Simulation summary

Task: estimate the PBEsol result for tetragonal BeZnSn2N4 (I-4, no. 82) (remark: doubtful).
Answer: mean electronic relative permittivity 8.359 and long-wavelength refractive index (mean over directions) 2.891

Task: estimate the r2SCAN result for Zn3CdSTe3 (Cm).
Answer: mean electronic relative permittivity 7.333 and long-wavelength refractive index (mean over directions) 2.708

Q: What does r²SCAN+D3(BJ)-ATM give for monoclinic BiSbV2O8 (P2, no. 3)?
A: The mean electronic relative permittivity is 4.495 and the long-wavelength refractive index (mean over directions) is 2.120.

Task: estimate the PBEsol result for tetragonal YScIn2N4 (P4mm, no. 99) (remark: doubtful).
Answer: mean electronic relative permittivity 10.08 and long-wavelength refractive index (mean over directions) 3.175

Task: estimate the PBEsol result for tetragonal Sr3SiO5 (I4/mcm, no. 140).
Answer: mean electronic relative permittivity 3.558, long-wavelength refractive index (mean over directions) 1.886 and birefringence (extraordinary less ordinary index) -0.003
As measured, Sr3SiO5 (P4/ncc) has a refractive index of 1.785 (at 589 nm, least principal value).

Q: What does PBEsol give for tetragonal SrSnN2 (I-42d, no. 122) (remark: doubtful)?
A: The mean electronic relative permittivity is 6.535 and the long-wavelength refractive index (mean over directions) is 2.556.

Q: What does r2SCAN give for tetragonal Ag4Br3I (I-42m, no. 121)?
A: The mean electronic relative permittivity is 4.159 and the long-wavelength refractive index (mean over directions) is 2.039.

Q: What does r2SCAN give for cubic BeTe (F-43m, no. 216)?
A: The mean electronic relative permittivity is 6.879, the long-wavelength refractive index (mean over directions) is 2.623 and the birefringence (extraordinary less ordinary index) is 0.000.
Measurements on it find an electronic permittivity of 6.9 and a refractive index of 2.65 (at 589 nm).